Computed values

* VLi5O2F4 (P-3m1): harmonic phonons (r2SCAN+U, with PBEsol+U's Born charges) r2SCAN+U top-to-bottom frequency ratio of the first phonon gap (1 if gapless) 1, E_ZPE (r²SCAN+U) 63.8 meV atom⁻¹, vibrational contribution to the entropy at T = 298 K from r2SCAN with a Hubbard U correction 204 J/(mol K), harmonic lattice specific heat at T = 298 K at the r²SCAN+U level 236 J/(mol K)
* B1 KI: PBEsol α_V/3 (300 K) 40.15 10⁻⁶/K, mode-averaged Grüneisen parameter at room temperature 1.591, C_p at room temperature 52.08 J/(mol K), entropy at 298.15 K 106.02 J/(mol K) [lab value: linear thermal expansion coefficient 43 10⁻⁶/K (rock-salt), Grüneisen parameter 1.63 (298.15 K, thermodynamic), heat capacity 52.93 J/(mol K) (298 K), standard entropy 104.35 J/(mol K) (298 K)]
* θ-CuAl2 (I4/mcm): PET-OMAD-S (machine-learned potential) α_V/3 (300 K) 18.21 10⁻⁶/K, linear thermal expansion coefficient perpendicular to the c axis at room temperature 17.31 10⁻⁶/K, CTE ∥ c at room temperature 20.02 10⁻⁶/K, mode-averaged Grüneisen parameter at room temperature 2.093, C_p at room temperature 71.43 J/(mol K), entropy at 298.15 K 87.72 J/(mol K) [lab value: linear thermal expansion coefficient 16.1 10⁻⁶/K, heat capacity 73.56 J/(mol K) (290 to 373 K, mean over 17-100 C)]
* A15 Nb3Si: PBEsol with the coupling to phonons Sommerfeld coefficient 28.73 mJ/(mol K²) [lab value: Sommerfeld coefficient 24 mJ/(mol K²) (A15)]
* SmPtSn (Pnma): PBEsol, harmonic, at constant volume vibrational heat capacity at 298 K from PBEsol harmonic phonon calculations 72.9 J/(mol K)
* Li2V8Au3H7 (I-4m2), element: H: a learned potential, harmonic, at constant volume, on a structure that the potential relaxed and DFT didn't MLIP harmonic C_V(298 K) 308 J/(mol K)
* CuAu-ordered Ga2AsP (P-4m2): PET-OMAD-S (machine-learned potential) lowest optical-branch frequency at the BZ center (negative for an imaginary mode) 83.12 cm⁻¹, α_V/3 (300 K) 4.666 10⁻⁶/K, linear thermal expansion coefficient perpendicular to the c axis at room temperature 7.976 10⁻⁶/K, CTE ∥ c at room temperature -1.952 10⁻⁶/K, mode-averaged Grüneisen parameter at room temperature 0.567, C_p at room temperature 90.92 J/(mol K) [lab value: GaP0.5As0.5 (alloy, F-43m): linear thermal expansion coefficient 5.91 10⁻⁶/K (lattice constant measurements)]
* intermetallic MnNi3Be4 (I4/mmm), element: Be: PBEsol, harmonic, at constant volume vibrational heat capacity at 298 K from PBEsol harmonic phonon calculations 154.4 J/(mol K)
* AlB2 (P6/mmm): r2SCAN, harmonic r2SCAN first phonon gap ω_top/ω_bottom (no gap = 1) 1, zero-point energy (ZPE) calculated with r2SCAN 94.6 meV atom⁻¹, r2SCAN vibrational entropy at 298 K 36.0 J/(mol K), r2SCAN harmonic phonon heat capacity at 298 K 47.1 J/(mol K) [lab value: standard entropy 34.73 J/(mol K) (298.15 K), heat capacity 43.64 J/(mol K) (AlB2 type)]
* alpha-alane (AlH3): PBEsol entropy at 298.15 K 30.888 J/(mol K) [lab value: standard entropy 30 J/(mol K) (single crystal, 298 K)]
* Li2CuBSb2 (P-4m2), element: Sb: PBEsol, harmonic PBEsol first phonon gap edge ratio (upper/lower, 1 if gapless) 1.09, zero-point vibrational energy calculated with PBEsol 44.7 meV atom⁻¹, S_vib (298 K, PBEsol) 159.0 J/(mol K), average Sb vibrational frequency (PBEsol) 129 cm⁻¹, mean force constant of Sb (PBEsol) 145 N/m, Sb RMS thermal displacement per Cartesian direction at 0 K from PBEsol 0.0358 Å
* AlB2-type ZrB2 (P6/mmm): PBE lowest optical-branch frequency at the BZ center (negative for an imaginary mode) 448.7 cm⁻¹, α_V/3 (300 K) 4.991 10⁻⁶/K, linear thermal expansion coefficient perpendicular to the c axis at room temperature 4.382 10⁻⁶/K, CTE ∥ c at room temperature 6.208 10⁻⁶/K, mode-averaged Grüneisen parameter at room temperature 1.362, C_p at room temperature 49.05 J/(mol K) [lab value: linear thermal expansion coefficient 6.83 10⁻⁶/K (C32), linear thermal expansion coefficient 6.8 10⁻⁶/K (hexagonal, in the basal plane, 298 to 1273 K), linear thermal expansion coefficient 6.93 10⁻⁶/K (along c), heat capacity 48.2 J/(mol K) (C32, 298 K)]